LuPd2Sn intermetallic (Fm-3m) by r²SCAN → heat capacity at constant volume (50 K) 55.2 J/(mol K), heat capacity at constant volume (100 K) 84.0 J/(mol K), heat capacity at constant volume (200 K) 95.2 J/(mol K), heat capacity at constant volume (298 K) 97.6 J/(mol K), heat capacity at constant volume (600 K) 99.2 J/(mol K), heat capacity at constant volume (1000 K) 99.6 J/(mol K)
TiW7 (Im-3m) by r²SCAN → heat capacity at constant volume (50 K) 43.2 J/(mol K), heat capacity at constant volume (100 K) 120.8 J/(mol K), heat capacity at constant volume (200 K) 172.8 J/(mol K), heat capacity at constant volume (298 K) 187.2 J/(mol K), heat capacity at constant volume (600 K) 196.0 J/(mol K), heat capacity at constant volume (1000 K) 198.4 J/(mol K)
palladium selenide PdSe (P4_2/m) by r²SCAN → heat capacity at constant volume (50 K) 14.8 J/(mol K), heat capacity at constant volume (100 K) 31.8 J/(mol K), heat capacity at constant volume (200 K) 43.8 J/(mol K), heat capacity at constant volume (298 K) 47.0 J/(mol K), heat capacity at constant volume (600 K) 49.2 J/(mol K), heat capacity at constant volume (1000 K) 49.6 J/(mol K)
L12 Ru3Nb (Pm-3m) by r²SCAN → heat capacity at constant volume (50 K) 27.2 J/(mol K), heat capacity at constant volume (100 K) 67.2 J/(mol K), heat capacity at constant volume (200 K) 89.6 J/(mol K), heat capacity at constant volume (298 K) 95.2 J/(mol K), heat capacity at constant volume (600 K) 98.4 J/(mol K), heat capacity at constant volume (1000 K) 99.2 J/(mol K)
cobalt aluminum oxide CoAl3O6 (R3) by r²SCAN+U → heat capacity at constant volume (50 K) 4 J/(mol K), heat capacity at constant volume (100 K) 28 J/(mol K), heat capacity at constant volume (200 K) 104 J/(mol K), heat capacity at constant volume (298 K) 158 J/(mol K), heat capacity at constant volume (600 K) 220 J/(mol K), heat capacity at constant volume (1000 K) 238 J/(mol K)
α-LiGaO2 (R-3m) by r²SCAN → heat capacity at constant volume (50 K) 5.2 J/(mol K), heat capacity at constant volume (100 K) 22.8 J/(mol K), heat capacity at constant volume (200 K) 57.6 J/(mol K), heat capacity at constant volume (298 K) 75.6 J/(mol K), heat capacity at constant volume (600 K) 92.8 J/(mol K), heat capacity at constant volume (1000 K) 97.2 J/(mol K)
ZnGeO3 (C2/c) by r²SCAN → heat capacity at constant volume (50 K) 14.5 J/(mol K), heat capacity at constant volume (100 K) 40.0 J/(mol K), heat capacity at constant volume (200 K) 74.0 J/(mol K), heat capacity at constant volume (298 K) 93.0 J/(mol K), heat capacity at constant volume (600 K) 114.0 J/(mol K), heat capacity at constant volume (1000 K) 120.5 J/(mol K)
lanthanum yttrium scandium selenide LaY2ScSe6 (R3) by r²SCAN+rVV10 → heat capacity at constant volume (50 K) 97 J/(mol K), heat capacity at constant volume (100 K) 181 J/(mol K), heat capacity at constant volume (200 K) 228 J/(mol K), heat capacity at constant volume (298 K) 239 J/(mol K), heat capacity at constant volume (600 K) 247 J/(mol K), heat capacity at constant volume (1000 K) 249 J/(mol K)
In2Cr3F8 (P-1) by r²SCAN+U+rVV10 → heat capacity at constant volume (50 K) 86 J/(mol K), heat capacity at constant volume (100 K) 164 J/(mol K), heat capacity at constant volume (200 K) 248 J/(mol K), heat capacity at constant volume (298 K) 283 J/(mol K), heat capacity at constant volume (600 K) 313 J/(mol K), heat capacity at constant volume (1000 K) 320 J/(mol K)
NdGa2Al2 intermetallic (I4/mmm) by r²SCAN → heat capacity at constant volume (50 K) 36.5 J/(mol K), heat capacity at constant volume (100 K) 77.0 J/(mol K), heat capacity at constant volume (200 K) 108.0 J/(mol K), heat capacity at constant volume (298 K) 116.5 J/(mol K), heat capacity at constant volume (600 K) 122.5 J/(mol K), heat capacity at constant volume (1000 K) 124.0 J/(mol K)
orthorhombic BaSiO3 by r²SCAN → heat capacity at constant volume (50 K) 24.5 J/(mol K), heat capacity at constant volume (100 K) 46.0 J/(mol K), heat capacity at constant volume (200 K) 72.0 J/(mol K), heat capacity at constant volume (298 K) 88.5 J/(mol K), heat capacity at constant volume (600 K) 111.0 J/(mol K), heat capacity at constant volume (1000 K) 119.0 J/(mol K) [measured: heat capacity = 90 J/(mol K) (298 K, National Bureau of Standards tables value)]
sodium cadmium zinc phosphide NaCd2Zn2P3 (R-3m) by r²SCAN → heat capacity at constant volume (50 K) 68.0 J/(mol K), heat capacity at constant volume (100 K) 126.4 J/(mol K), heat capacity at constant volume (200 K) 172.0 J/(mol K), heat capacity at constant volume (298 K) 185.6 J/(mol K), heat capacity at constant volume (600 K) 196.0 J/(mol K), heat capacity at constant volume (1000 K) 198.4 J/(mol K)